DFT results

Q: What does PBEsol give for tetragonal Hf2MnIr2NiAl2 in #115?
A: The E_f is -0.7 eV atom⁻¹.

Q: What does SevenNet-0 (machine-learned potential) give for trigonal LaZnAs in #156?
A: The E_f is -0.9 eV atom⁻¹.

Q: What does r²SCAN give for hexagonal LaPtGe in #194?
A: The E_f is -1.2 eV atom⁻¹.

Task: estimate the HSE06 result for orthorhombic Na3Er4CuPd24O32 in #44.
Answer: E_f -1.1 eV atom⁻¹

Task: estimate the r²SCAN result for SrAu4In in F-43m.
Answer: E_f -0.4 eV atom⁻¹

Task: estimate the MACE-MPA-0 (machine-learned potential) result for BaMnSnSb in Cmcm.
Answer: E_f -0.4 eV atom⁻¹

Q: What does r2SCAN+rVV10 give for monoclinic RbBeCl3 in #12?
A: The E_f is -2.0 eV atom⁻¹.

Task: estimate the r2SCAN+rVV10 result for cubic In5Se8 in #216.
Answer: E_f -0.6 eV atom⁻¹

Task: estimate the r2SCAN+rVV10 result for InIr4Te8 in F-43m.
Answer: E_f -0.3 eV atom⁻¹

Task: estimate the PET-MAD-S 1.6+D3(BJ) (machine-learned potential) result for cubic Rb2CsRhF6 in #225.
Answer: E_f -2.6 eV atom⁻¹

Task: estimate the r²SCAN result for tetragonal CrPd2Cu in #123.
Answer: E_f -0.1 eV atom⁻¹

As measured, SiC (P63mc) has a formation enthalpy of -65.2 kJ/mol, or -0.338 eV/atom (6H, 298 K).
Task: estimate the PET-OMAD-S (machine-learned potential) result for moissanite-6H (SiC) (started as P63mc (form 1)).
Answer: E_f -0.3 eV atom⁻¹

Task: estimate the r2SCAN+rVV10 result for Ag2Nb2S5 in Pnma.
Answer: E_f -0.9 eV atom⁻¹

Q: What does r²SCAN give for tetragonal FeRuSi4 in #123 (1 + 1 superlattice)?
A: The E_f is -0.3 eV atom⁻¹.

Experimentally, MgNb2O6 (Pbcn) has a formation enthalpy of -2576 kJ/mol, or -2.966 eV/atom (powder, DSC heat of reaction of MgO with Nb2O5).
Task: estimate the r2SCAN+D4 result for columbite MgNb2O6.
Answer: E_f -3.0 eV atom⁻¹

Task: estimate the HSE06 result for HfPdSi in P-6m2.
Answer: E_f -0.9 eV atom⁻¹